First-principles data

| crystal | space group | system | method | remark | result | measured |
|---|---|---|---|---|---|---|
| HfTi₂O₆ | C2/m, #12 | - | r2SCAN | has imaginary modes; without LO-TO splitting | highest optical phonon frequency at Γ 809 cm-1 | - |
| cuprorivaite (calcium copper silicate) | - | - | r²SCAN+U | - | calculated smallest valence-to-conduction band separation at the same k-point 3.59 eV | - |
| MgZn₂O₃ | P3m1, #156 | - | CAM-B3LYP | - | calculated direct band gap 6.129 eV | MgZn2O3 (alloy, P63mc): band gap = 3.99 eV (film, optical transmission) |
| Y₆C₂ON₂ | C2/m, #12 | - | r2SCAN | - | average volume per atom 17 Å3/atom | - |
| BaCa₂ | C2/m, #12 | - | r2SCAN | - | resistivity–mean free path product along the worst axis 92.1 ×10⁻¹⁶ Ω m²; transport spin polarization Pt 26 % | - |
| Sr₅InAl₈ | R3̄m, #166 | - | r2SCAN | - | volume-normalized absorption cross section of a small nanosphere in water (400–700 nm) 15 μm²/μm³; volume-normalized absorption cross section of a small nanosphere in water (700–1350 nm) 5.6 μm²/μm³ | - |
| InAlO₃ | R3m, #160 | +1.5% uniaxial strain along [11-20], other dimensions held | PET-OMAD-S (machine-learned potential) | - | E_strain 2.211 meV atom⁻¹; uniaxial stress (tension positive) 4.284 GPa | - |
| Mg₂RuIn | Immm, #71 | - | r2SCAN | - | L* value 70; a* 2; b* (CIELAB color) -5; C*ab 5 | - |
| F-43m ScPtSb(100) on Fm-3m MgO(100) | - | - | r²SCAN+rVV10 | - | work of separation 0.60 J/m2; shortest film–substrate distance 2.29 Å; interfacial dipole energy 0.95 eV | - |
| ScMo2O7F | P2/c | holes | r²SCAN + SOC | - | thermopower at 900 K for a doping level of 1e+18 cm⁻³ 792 uV/K; thermopower at 900 K for a doping level of 1e+19 cm⁻³ 594 uV/K; thermopower at 900 K for a doping level of 1e+20 cm⁻³ 396 uV/K; thermopower at 900 K for a doping level of 1e+21 cm⁻³ 206 uV/K | - |
| Ti₂WRu₃Si₃ | Amm2, #38 | - | PET-OMat-S (machine-learned potential) | - | E_f -0.6 eV atom⁻¹ | - |
| Sr₂AgGa₅ | Cmcm, #63 | - | r2SCAN | - | spectral position of the reflectivity minimum 580 nm; dip reflectivity R_dip 55 % | - |
| Na₂HPO₃ (disodium hydrogen phosphite) | P2₁/c, #14 | - | r²SCAN + SOC | - | VB spin splitting 0.00 meV; valence-band spin-splitting coefficient α 0.00 eV Å; conduction-band spin splitting Δc 0.00 meV; spin-splitting parameter α of the conduction band 0.00 eV Å | - |
| Cu₉Se₈ | R3m, #160 | - | r2SCAN | - | resistivity–mean free path product along the worst axis 20.1 ×10⁻¹⁶ Ω m² | - |
| DyNiSb(110) with an AlAs(110) overlayer | - | - | r²SCAN+rVV10 | - | work of separation 1.38 J/m2; shortest film–substrate distance 2.37 Å; interfacial dipole energy 0.960 eV | - |
| Ag₂PbSnBr₆ | R3̄, #148 | - | r²SCAN+rVV10 | - | hull distance 43 meV atom⁻¹; energy of cohesion 2.88 eV atom⁻¹; density 5.47 g/cm3; formation energy with SOC -0.663 eV atom⁻¹ | - |